{"formula": "AlAgTe2", "sg": "I-42d", "case": "temperature: 600, bands: hse06, carriers: electrons, doping: 19", "xc": "strained cells' stresses (r2SCAN)", "longitudinal modulus, as AMSET was given it [GPa]": 70}
{"formula": "C14H30N2O14", "sg": "P-1", "xc": "r2SCAN+rVV10", "elastic constant (C24) [GPa]": 0.4, "elastic constant (C25) [GPa]": 1.0, "elastic constant (C26) [GPa]": 0.6, "elastic constant (C34) [GPa]": -0.7, "elastic constant (C35) [GPa]": 1.3, "elastic constant (C36) [GPa]": -1.1}
{"formula": "Cu2BiLaO2Se2", "sg": "P4mm", "case": "vacant Se site, Wyckoff site 1a, (x, y, z) = (0, 0, 0.48), atomic chemical potentials minimizing the defect formation energy", "xc": "r2SCAN with HSE06 band edges", "remark": "further charges may be stable", "formation energy with Fermi level at valence band top (charge +2) [eV]": 0.65, "formation energy with Fermi level at valence band top (charge 0) [eV]": 1.98}
{"formula": "VCa2BaF8", "sg": "P2/m", "xc": "r2SCAN+U", "energy of formation [eV per atom]": -3.83}
{"formula": "KRb5H6", "sg": "C2/m", "xc": "r2SCAN+rVV10", "energy above hull [meV/atom]": 3, "cohesive energy [eV/atom]": 1.87, "density [g/cm³]": 2.56}
{"formula": "CuRu2Y4", "sg": "R-3m", "xc": "r2SCAN", "reflectance (450 nm) [%]": 49, "reflectance (550 nm) [%]": 56, "reflectance (633 nm) [%]": 58, "reflectance (650 nm) [%]": 58}
{"formula": "Sn4SeS3", "sg": "Pmn21", "xc": "r2SCAN+rVV10", "energy of formation [eV per atom]": -0.45}
{"formula": "GaCl2", "sg": "Pnna", "expt.": "volume 27.92 Å³/atom (diffraction)", "xc": "r2SCAN+rVV10", "volume [Å³ per atom]": 26.3}